ZrSPo (Pnma) / r²SCAN+rVV10 / cell volume per atom 28.4 Å3/atom
MgSnN2 (magnesium tin nitride) (I-42d), Sn on the Mg site, chemical potential limit: equilibrium with host decomposition phases / r²SCAN with HSE06 band edges (remark: further charges may be stable) / charge-state +2 formation energy (EF at the VB maximum) -2.57 eV / charge-state 0 formation energy (EF at the VB maximum) 1.64 eV
AgIn5Se8 (P-42m), holes / HSE06 + spin-orbit coupling / S at carrier concentration 1e+18 cm⁻³ and T = 300 K 695 μV K⁻¹ / S at carrier concentration 1e+19 cm⁻³ and T = 300 K 497 μV K⁻¹ / S at carrier concentration 1e+20 cm⁻³ and T = 300 K 299 μV K⁻¹ / S at carrier concentration 1e+21 cm⁻³ and T = 300 K 102 μV K⁻¹
CuZnP (R3m) / r2SCAN meta-GGA / ΔEf -0.17 eV atom⁻¹
ZnAlON (Pca21) / GW (G0W0 from r²SCAN) / theoretical smallest direct gap 4.35 eV / quasiparticle residue at the top of the valence band 0.79 / quasiparticle weight at the conduction band minimum 0.83 / theoretical electronic band gap Eg with SOC included 4.35 eV / theoretical minimum direct band gap with spin-orbit coupling 4.35 eV
NaTaTeO6 (P-31c) / r2SCAN meta-GGA / electron effective mass 0.81 mₑ
ScZr2Rh (P4mm) / r2SCAN meta-GGA / unscreened Drude plasma energy 3.75 eV / minimum unscreened plasma energy over polarizations 3.17 eV / lowest volume plasmon energy Ep 12.53 eV / plasmonic figure of merit −ε′/ε″ at 633 nm 0.20 / solar-weighted absorptance of an optically thick sample 40 % / visible transmittance T_vis at a film thickness of 10 nm 24 %
C52H32N6 (P-1), at 1 GPa / rVV10 / cell volume per atom 9.5 Å3/atom [observed: C52H32N6 (P-1) at ambient pressure: volume 10.63 Å³/atom (295 K, diffraction)]
Cs2(NO2)(NO3) (Ima2) / r2SCAN meta-GGA / average Cs Bader charge 0.91 e / average N Bader charge 0.67 e / average O Bader charge -0.63 e
BaSr3Ca2 (Cmcm) / r2SCAN meta-GGA / on-site magnetic moment m_Ca 0.08 μ_B
Tl2Ni(SeO3)2 (C2/m) / r²SCAN+U+rVV10 / electron occupation of the 4p subshell per selenium atom 2.1 / selenium 4p band centre (filled states only, valence band top at zero) -5.32 eV / electron occupation of the 2p subshell per oxygen atom 4.9 / oxygen 2p band centre (filled states only, valence band top at zero) -3.22 eV
Pnma YCrO3(001) on Fm-3m HgF2(110) / r²SCAN+rVV10 / interface separation energy 2.38 J/m^2 / minimum distance across the interface d_min 1.98 angstrom
Hf4Os5Al (P4/mmm) / r2SCAN meta-GGA / ΔEf -0.70 eV atom⁻¹
PaPd6Tl (P4/mmm) / r2SCAN meta-GGA / unscreened Drude plasma energy 2.25 eV / minimum unscreened plasma energy over polarizations 1.55 eV / lowest volume plasmon energy Ep 10.19 eV / solar-weighted absorptance of an optically thick sample 44 % / visible transmittance T_vis at a film thickness of 10 nm 15 % / hyperbolic bandwidth 0.00 eV
InGeSb (P63mc) / r²SCAN+rVV10 / density 6.63 g/cc / energy relative to competing phases 229 meV per atom / cohesive energy 3.07 eV atom⁻¹ / DOS at the Fermi level 0.37 per eV per atom
Ga2AlPSb2 (Cm), As substituting for Sb, 1 in 10 / PET-OMat-S+D3(BJ) (machine-learned potential) / substitutional energy -0.45 eV
CaYAg2Ga4 (Amm2), -3% uniaxial strain along [100] / r2SCAN meta-GGA / longest Y–X distance (X = first-shell neighbor) 3.794 angstrom / average lateral strain 0.810 %
CrB3 (R-3m) / r2SCAN meta-GGA / cell volume per atom 7.9 Å3/atom
Ba4Ag2Mn2O2(AsO3)(AsO4)3 (P1) / r²SCAN+U / theoretical smallest direct gap 1.47 eV
CF4 (tetrafluoromethane) (Cmc21) / rev-vdW-DF2 (remark: doubtful) / reciprocal of the direction-averaged inverse hole effective mass 8.104 mₑ
Li4CrVO6 (C2) / r²SCAN+U shifted to the HSE06 gap / RI (long-wavelength limit) 2.25 / electronic contribution to the dielectric constant 5.05 / real refractive index (589 nm) 2.46 / Δn(λ → ∞) 0.204 / birefringence Δn at 589 nm 0.322 / energy at which direct absorption first reaches 1 per micrometre 2.50 eV
amorphous Si0.83Ta0.09Y0.08Ox / r2SCAN meta-GGA (remark: a learned potential made the glass) / ΔE_form -2.969 eV atom⁻¹
hexagonal MnSb (10-10)/anti-ThCr2Si2-type Gd2BiO2 (001) / r²SCAN+rVV10 / interface separation energy 2.02 J/m^2 / minimum distance across the interface d_min 3.08 angstrom / work function of MnSb minus that of Gd2BiO2 0.72 eV
CaNiPdGeSi (Pma2), superlattice with a 2 + 2 repeat / HISS / theoretical band gap 0.00 eV
NdAu2Si2 (I4/mmm) / r2SCAN meta-GGA / shear modulus 55.8 GPa / elastic modulus (E) 145 GPa / Poisson's ratio (μ) 0.30 / density 10.4 g/cc / B 122 GPa / universal anisotropy index A^U 0.48
AlB2-type magnesium diboride (P6/mmm), negative charge carriers (e⁻) / HSE06 + spin-orbit coupling / S at carrier concentration 1e+18 cm⁻³ and T = 600 K 5 μV K⁻¹ / S at carrier concentration 1e+19 cm⁻³ and T = 600 K 5 μV K⁻¹ / S at carrier concentration 1e+20 cm⁻³ and T = 600 K 5 μV K⁻¹ / S at carrier concentration 1e+21 cm⁻³ and T = 600 K 6 μV K⁻¹
AgNi2IO6 (R3) / HISS (remark: not the ground state) / net spin moment 0.40 μB per atom
BaLaCuSe3 (Cmcm) / r²SCAN+rVV10 / ΔE_hull 0.0 meV per atom / cohesive energy 4.99 eV atom⁻¹ / density 5.80 g/cc
CuMg4Al9Si9O36 (P2) / r2SCAN meta-GGA / electron occupation of the 2p subshell per oxygen atom 5.2 / oxygen 2p band centre (filled states only, valence band top at zero) -4.76 eV
YSeF (yttrium fluoroselenide) (P4/nmm) / DFT-LDA (remark: doubtful) / ⟨ε∞⟩ 7.411 / static refractive index n(0) averaged over directions 2.722
Li2Pt(OH)6 (lithium hexahydroxoplatinate(IV)) (P21/c) / r²SCAN shifted to the HSE06 gap / n(589 nm) nearly ⊥ ab 1.78 / refractive index nb at 589 nm 1.81 / refractive index for 589 nm light polarised at an angle of 9° to the a-axis 1.82
Ti3NbN4 (Pm-3m), dilute In impurity / r2SCAN meta-GGA (remark: it replaces Nb) / solution energy E_sol at solute saturation 2.49 eV / solute relaxation volume 4.1 Å³ per solute atom